Computed values

DFT-HSE06 predicts that a substitutional Lu impurity at the Si site in non-crystalline SiN1.333 (mean over sites) (remark: this method failed its lab check in oxides; a learned potential made the glass; the carrier often lies away from the defect) has a (0/1-) charge transition level above the VBM of 0.55 eV and a (0/1-) charge transition level below the CBM of 3.66 eV.

DFT-r2SCAN predicts that Fe2Ni6Pt in #12 has a magnitude of the Fe spin magnetic moment with spin-orbit coupling of 3.15 μ_B, a magnitude of the Ni spin magnetic moment with spin-orbit coupling of 0.78 μ_B, a magnitude of the Pt spin magnetic moment with spin-orbit coupling of 0.35 μ_B and a total spin moment (SOC included) of 10.70 μB per formula unit.

DFT-r2SCAN gives La2Ru3RhSi4 in P-4m2 a CIELAB lightness L* of 74, a CIELAB a* (+ red, − green) of -3, a CIELAB yellow-blue coordinate b* of 6 and a CIE 1976 a,b chroma of 7.

DFT-HSE06 gives Ba3MgGe2 in Ibam a theoretical bandgap energy of 0.45 eV.

Measurements on ZnGeAs2 (I-42d) find a band gap of 1.15 eV and a band gap of 1.15 eV. DFT-HSE06 predicts that chalcopyrite ZnGeAs2 has a theoretical smallest direct band-gap energy Eg,dir of 1.11 eV and a theoretical electronic band gap Eg with SOC included of 1.02 eV.

DFT-r2SCAN predicts that Ba4MgZn3 in #123 has a CIELAB lightness L* of 82, a CIELAB a* (+ red, − green) of -9, a CIELAB yellow-blue coordinate b* of 1 and a CIE 1976 a,b chroma of 9.

r2SCAN+rVV10 predicts that a neutral Te vacancy in Tm16SbTe26 in #5 (remark: 4f moments left out) has a total magnetic moment change ΔM upon vacancy formation of 0.00 μ_B.

DFT-r2SCAN predicts that the (100) surface of Ca3Tl in Fm-3m (ending in half a plane of Ca over CaTl) has a mean of the two principal surface stresses (tension positive) of 1.7 N/m.

G0W0@r2SCAN+U with spin-orbit coupling gives ZnFeF4 in #65 (start: r²SCAN+U) a G0W0 band gap with spin-orbit coupling (r2SCAN+U starting point) of 4.10 eV and an exchange splitting of the conduction band minimum from G0W0 on top of r2SCAN+U including spin-orbit coupling of 0.00 eV.

DFT-r2SCAN predicts that Ca4Ir6O19 in #197 (remark: has imaginary modes; may be too low, without LO-TO splitting) has an upper limit of the phonon spectrum of 699 cm^-1.

r2SCAN+rVV10 gives Na2SrZnSb2 in Pmc21 an electron DOS effective mass of 0.11 m0, a conduction-band effective DOS at 300 K of 9e+17 cm⁻³, an energy separation to the next conduction band of 0.59 eV, a mh* of 0.42 m0, a hole density-of-states effective mass of 0.92 m0 and an effective density of states for holes at T = 300 K of 2.2e+19 cm⁻³.

DFT-r2SCAN predicts that Sr2Au2In in #127 has a reflectance dip wavelength of 520 nm and a reflectance at the dip of 50 %.